Calculated properties

We ran DFT (r2SCAN) on intermetallic UNiGa2 (Cmcm, orthorhombic) and found that its density is 10.52 g/cm³, its cohesive energy is 4.35 eV/atom and its states at Fermi level is 0.74 per eV per atom.

We ran r2SCAN+rVV10 on LiMnAs (lithium manganese arsenide) (P4/nmm, tetragonal) and found that its density is 4.43 g/cm³ and its cohesive energy is 3.41 eV/atom. As measured, it has a density of 4.02 g/cm³ (LiMnP type, measured density).

We ran DFT (r2SCAN) on Al3B2P5O20 (P1, triclinic) and found that its net magnetic moment is 0.00 μB/atom.

When Ti5Se4 (I4/m) is calculated with r2SCAN, from the optical spectrum, the plasma energy of the free electrons is 2.39 eV.

When CaNi2As2 (calcium nickel arsenide) (I4/mmm, tetragonal) is calculated with DFT-PBEsol, the density is 6.362 g/cm³, the mean distance to the nearest neighbour is 2.493 Å, the lattice constant a is 4.036 Å, the lattice constant c is 9.847 Å and the mean distance from the Ni site to its 4 nearest neighbours is 2.332 Å. Experiment gives it a = 4.055, c = 9.921 Å (collapsed-tetragonal ThCr2Si2-type, single crystal, 300 K, single-crystal XRD).

We ran r2SCAN+rVV10 on BPSe2S2 (C2, monoclinic) and found that its density is 3.11 g/cm³ and its cohesive energy is 3.79 eV/atom.

We ran DFT-PBE on HfTaGe (hafnium tantalum germanide) (I4/mmm, tetragonal) and found that its volume is 18.5 Å³/atom.

When CaIBr (P21/c) is calculated with r2SCAN+rVV10, the volume is 32.3 Å³/atom.

When FeCl4 (iron chloride) (P2/m, monoclinic) is calculated with r2SCAN+rVV10, the formation energy is -0.83 eV/atom.

When YH2Cl (Cmcm, orthorhombic) is calculated with r2SCAN+rVV10, the density is 3.64 g/cm³, the energy above competing phases is 61 meV/atom and the cohesive energy is 3.97 eV/atom.

When Ba3Ti3O12B2 (P-62m, hexagonal) is calculated with the RPA on formation and cohesion (on PBEsol's orbitals) (remark: from hcp Ti), the formation energy by the RPA is -3.14 eV per atom.

We ran DFT (LDA) on Ru2H (P-31m) and found that its depth of absorption at 30.4 nm by TDDFT is 21.5 nm, its depth of absorption at 58.4 nm by TDDFT is 4.0 nm, its reflectance at 30.4 nm by TDDFT is 0.87 % and its reflectance at 58.4 nm by TDDFT is 32.1 %.